Task: estimate the r2SCAN+U+rVV10 result for Cu2MoO4(SeO3) (P21/c).
Answer: V/N 13.3 A^3/atom
In experiments on Cu2MoO4(SeO3) (P21/c), the volume is 13.56 Å³/atom (293 K, diffraction).

Q: What does r2SCAN+rVV10 give for PbTiO3 (C2/m)?
A: The shortest Ti–O distance is 1.83 Å and the shortest Pb–O distance is 2.25 Å.

Q: What does r2SCAN+rVV10 give for Al2AuAgTe4 (I-42m)?
A: The centre of gravity of the occupied Te 5s states with respect to the top of the valence band is -11.85 eV, the number of electrons in occupied 5p states per Te atom is 4.5 and the centre of gravity of the occupied Te 5p states with respect to the top of the valence band is -3.27 eV.

Q: What does PET-OMat-S (machine-learned potential) give for elemental silicon (Si) (Ia-3) (+1.5% biaxial strain in (110), no Poisson relaxation) (remark: without LO-TO splitting)?
A: The highest Γ-point phonon frequency is 434 cm-1.
As measured, unstrained Si (diamond, Fd-3m) has a highest zone-centre phonon of 519.5 cm⁻¹ (Raman).

Task: estimate the DFT (r2SCAN) result for LiPrSn (P63mc).
Answer: unscreened Drude plasma frequency ħω_p 1.63 eV, minimum Drude plasma frequency over polarization directions 1.44 eV, ħω of the lowest plasmon 12.35 eV, total solar absorptance of an opaque surface 54 %, luminous transmittance T_lum for a 10 nm thin film 33 % and spectral width of the indefinite-permittivity range 0.00 eV

Task: estimate the DFT (r2SCAN) result for YCmV2O8 (I-4m2).
Answer: ⟨q_Bader⟩(Y) 2.32 e, average QTAIM charge on Cm 2.23 e, ⟨q_Bader⟩(V) 2.26 e and ⟨q_Bader⟩(O) -1.13 e

Q: What does MEAM (force field) give for Pt7Ni2 (P-31m) (at 2.5 GPa) (remark: without LO-TO splitting)?
A: The highest Γ-point phonon frequency is 206 cm-1.

Q: What does DFT (r2SCAN) give for Hf2ON2 (P1)?
A: The ratio of bulk modulus to shear modulus is 2.08, the compressional wave velocity is 5.94 km s⁻¹, the v_t is 3.21 km s⁻¹, the mean acoustic wave velocity is 3.58 km s⁻¹, the Debye characteristic temperature is 457 K and the minimum lattice contribution to the thermal conductivity is 1.3 W/(m·K).

Task: estimate the DFT (r2SCAN) result for In4CuIrSr2 (Amm2).
Answer: interband contribution to ε_2 at 3 eV 12 and interband contribution to ε_2 at 5 eV 4.5

Q: What does hybrid DFT (HSE06) give for PbRb4Br6 (R-3c)?
A: The high-frequency dielectric constant is 2.96, the refractive index (RI) is 1.72, the birefringence is 0.004, the optical reflectivity at photon energies below E_g is 0.070 and the α_el is 38.8 Å³ per formula unit.

Task: estimate the r2SCAN shifted to the HSE06 gap result for tetragonal lead tetroxide.
Answer: RI at 589 nm (polarization ⊥ c) 2.50 and RI at 589 nm (along c) 2.40
As measured, it has a refractive index of 2.42 (minium, at 589 nm, in the basal plane) and a refractive index of 2.44 (at 670.8 nm, along c).

Task: estimate the DFT (r2SCAN) result for InPd2La6 (Immm).
Answer: V/N 31.6 A^3/atom